DFT results

Formula, Symmetry, Case, experimental value, Functional, Remark, Result
orthorhombic Al4CO4, Cmc21, -1% axial strain in the [010] direction, unstrained Al4CO4 (Cmc21): volume = 12.46 Å³/atom (diffraction), PBEsol, -, atomic volume 12.4 Å3/atom
wurtzite BeO, P63mc, B on Be's site next to B on Be's site, -, HSE06, B_Be–B_Be(-6) has rearranged away from the named sites; some electrons of B_Be–B_Be(-6) may be the host's own; B_Be–B_Be(-6) may not be converged, binding energy (positive = bound) for (B_Be–B_Be) (q = -6) formed from B_Be (q = -3) + B_Be (q = -3) 1.42 eV
orthorhombic HgBr2, Cmc21, -, -, r²SCAN+rVV10, -, Hg 5d electron count per atom (filled states) 9.9; Hg 5d-band center vs. VBM (occupied states) -5.58 eV; Br 4p electron count per atom (filled states) 5.5; Br 4p-band center vs. VBM (occupied states) -1.51 eV
monoclinic RbIrO4, C2/c, -, -, r²SCAN, -, mean Bader charge on rubidium atoms 0.91 e; mean Bader charge on iridium atoms 2.37 e; mean Bader charge on oxygen atoms -0.82 e